Within r²SCAN+U, Sr7Cu16CoO24 (P1) is found to have a mean atomic volume of 13.0 Å³/atom.
Within r²SCAN, Ti₅Rh₄Au (Pmmm) is found to have a mean atomic volume of 15.2 Å³/atom.
In4Te3 (Pnnm) was studied in r²SCAN, where its mean atomic volume equals 33.2 Å³/atom. As measured, it has a volume of 31.62 Å³/atom (diffraction).
Within r²SCAN, BaAg2HfS4 (I222) is found to have a mean atomic volume of 25.3 Å³/atom.
Co₄PdNi₂ (Cm) was studied in EAM (force field), where its mean atomic volume equals 11.7 Å³/atom.
Within r²SCAN+U, Zn₄MoO₅ (P4₂/mmc) is found to have a mean atomic volume of 12.3 Å³/atom.
Within r²SCAN+rVV10, HfI₂Br₂ (P2/c) is found to have a mean atomic volume of 36.5 Å³/atom.
Within r²SCAN+SOC, Ba₂AgCu₂ (R3̄m) is found to have a mean atomic volume of 33.4 Å³/atom.
Tl₂PtIBr₅ (I4mm) was studied in SCAN+rVV10, where its mean atomic volume equals 30.6 Å³/atom.
Within HSE06, Sc₃In₂AlN₆ (Amm2) is found to have a mean atomic volume of 11.3 Å³/atom.
HfPtCuGa (F4̄3m) was studied in r²SCAN, where its mean atomic volume equals 15.6 Å³/atom.
Within PET-OMat-S (machine-learned potential), MgSb₂C₂ (P3̄m1) is found to have a mean atomic volume of 18.9 Å³/atom.